First-principles data

[r2SCAN+U] Br₁₂Cs₄Pb₃Pu (C2/m): ΔEf = -1.6 eV/atom
[r2SCAN] F₆InVZn (P312), ferromagnetic configuration: mean atomic volume = 16 Å3/atom
[r2SCAN] NbO₇PTi (Pc): mean atomic volume = 11 Å3/atom
[r2SCAN] Cu₄Si₄Y₂Zr (Immm): ΔEf = -0.6 eV/atom
[HSE06] Cu₃Mo (Pm3̄m), cell parameters taken from MoZn₃: calculated band-gap energy = 0.0 eV
[r2SCAN] Au₃Cr (I4/mmm): highest spin moment in any atom-centred sphere = 3.83 μ_B
[r2SCAN] Au₂InLa₄Rh (R3̄m), 3 GPa: volume change = -3.931 %
[r2SCAN] Ag₃Al₃Sr (P2₁/m): Sr-4d N(EF) per eV per Sr atom = 0.52, Ag-4d N(EF) per eV per Ag atom = 0.040, Al-3p N(EF) per eV per Al atom = 0.23
[r2SCAN] Li₂O₅Si₂ (Pbcn): highest infrared-active longitudinal optical mode frequency = 1272 cm^-1
[r2SCAN+rVV10] Se₂Ta (C2/m): intraband plasma frequency = 2.73 eV, rms Fermi velocity ⟨v_F²⟩^(1/2) = 3.96 ×10⁵ m/s, bulk resistivity × electron mean free path = 28.1 ×10⁻¹⁶ Ω m², minimum plasma energy ħω_p = 1.44 eV, ωp,max = 4.16 eV, resistivity × MFP along the best axis = 13.1 ×10⁻¹⁶ Ω m² [measured: Se2Ta (P63/mmc): plasma energy 0.746 eV (single crystal, along c, polarised reflectivity)]
[r2SCAN+U] LiCr(PO4)(OH) (P-1): per-atom electron population of the occupied Cr(3d) states = 4.0, occupied Cr 3d band center relative to the valence band maximum = -2.25 eV, per-atom electron population of the occupied H(1s) states = 0.3, occupied H 1s band center relative to the valence band maximum = -6.49 eV, per-atom electron population of the occupied P(3p) states = 1.0, occupied P 3p band center relative to the valence band maximum = -6.02 eV
[TM] Al3SbAs2 (P-3m1), P-3m1 order with 17% unlike pairs: mean atomic volume = 19 Å3/atom
[r2SCAN+SOC] CIn₂OTi₄ (P3̄m1): density of states within about 0.2 eV of the Fermi energy = 0.507 states/eV per atom
[r2SCAN with HSE06 band edges] Al₁₁NO₁₅ (P1), vacancy on the O sublattice, site 1a: 0.5 1.0 0.25 (remark: further charges may be stable): (2+/+) charge transition level above the VBM = 2.49 eV, (2+/+) charge transition level below the CBM = 3.47 eV, (+/0) charge transition level above the VBM = 3.06 eV, (+/0) charge transition level below the CBM = 2.89 eV
[r2SCAN + spin-orbit coupling] CuScHfSe4 (Imma) (remark: The undoped crystal's own electrons and holes change the coefficient by 10 μV/K or more up to 10¹⁹ per cm³ at 300 K, up to 10²⁰ at 600 K and up to 10²⁰ at 900 K, and the second set's often at heavier doping and lower temperature too. Those values, of which some even have their sign reversed, hang on the gap, and on giving electrons and holes the same relaxation time. r2SCAN usually makes a gap too narrow. HSE06 gives these bands a gap of 0.47 eV): intrinsic Seebeck coefficient along the a axis at 300 K = 28 uV/K, intrinsic Seebeck coefficient along the a axis at 600 K = 10 uV/K, intrinsic Seebeck coefficient along the a axis at 900 K = -4 uV/K, intrinsic b-axis thermopower at 300 K = -58 uV/K, intrinsic b-axis thermopower at 600 K = -31 uV/K, intrinsic b-axis thermopower at 900 K = -19 uV/K
[HSE06] Mg₂PtSn (P6₃/mmc): calculated band-gap energy = 0.0 eV